| Crystal | Symmetry | Theory | Result | experiment |
|---|---|---|---|---|
| ordered Hf$_{0.5}$Ti$_{0.5}$N | P6$_{3}$/mmc | r²SCAN | rigidity modulus 178 GPa; Young's modulus (Y) 437 GPa | - |
| monoclinic Ag$_{2}$CO$_{3}$ | - | HSE | computed minimum vertical gap between the valence and conduction bands 2.66 eV; computed band gap with SOC 1.87 eV | optical gap 2.36 eV (from a Tauc plot for an indirect gap, at an unstated temperature, by diffuse reflectance, on a powder) |
| YNi$_{4}$P$_{2}$ | P4$_{2}$/mnm | r2SCAN, harmonic | highest phonon frequency calculated with r2SCAN 387 cm-1; softest cell-doubling zone-boundary phonon in r2SCAN (imaginary frequencies given as negative) 81 cm-1; upper-to-lower edge frequency ratio of the lowest phonon band gap (r2SCAN, 1 if no gap) 1.21; C$_{V}$ per unit volume at 298 K (r²SCAN, harmonic) 2.938 MJ/(m³·K) | - |
| CaSc$_{4}$Pt$_{5}$ | P4/mmm | r²SCAN | σ$_{abs}$/V for a small spherical nanoparticle in water at λ = 400–700 nm 35 μm²/μm³; σ$_{abs}$/V for a small spherical nanoparticle in water at λ = 700–1350 nm 4.5 μm²/μm³ | - |